Heat capacity at 300 K: theory against experiment

413 MAX phase AlTi4N3: calculated: first-order quasi-harmonic phonons in HSE06 (with r2SCAN's k-mesh correction) 150.4 J/(K mol AlTi4N3); r2SCAN, quasi-harmonic to first order, at constant pressure, with the electrons' part, if any 152.8 J/(K mol AlTi4N3); DFT (r2SCAN) 152.8 J/(K mol AlTi4N3) | lab: 150 J/(mol K) (heat capacity, 298 K); 150 J/(mol K) (heat capacity, ceramic, 298 K)
Sr2SiO4 (Pnma): calculated: r2SCAN, quasi-harmonic to first order, at constant pressure, with the electrons' part, if any 131.6 J/(K mol Sr2SiO4) | lab: 143.3 J/(mol K) (heat capacity, orthorhombic, 298 K)
scheelite-type SrMoO4: calculated: PET-OMAD-S (machine-learned potential) 117.2 J/(K mol SrMoO4); DFT (PBEsol) 116.7 J/(K mol SrMoO4); r2SCAN, quasi-harmonic to first order, at constant pressure, with the electrons' part, if any 115.8 J/(K mol SrMoO4); DFT (r2SCAN) 115.8 J/(K mol SrMoO4); first-order quasi-harmonic phonons in HSE06 (with r2SCAN's k-mesh correction) 115.8 J/(K mol SrMoO4) | lab: 27.982 cal/(mol K) (heat capacity, 298 K); 116.2 J/(mol K) (heat capacity, 300 K); 116.7 J/(mol K) (heat capacity, 298.15 K, low-temperature calorimetry); 117.1 J/(mol K) (heat capacity, 298 K)
Mn3AlC (Pm-3m): calculated: r2SCAN, quasi-harmonic to first order, at constant pressure, with the electrons' part, if any 106.5 J/(K mol Mn3AlC); PBEsol, quasi-harmonic to first order, at constant pressure, with the electrons' part, if any 103.5 J/(K mol Mn3AlC) | lab: 124.4 J/(mol K) (heat capacity, 305.15 K)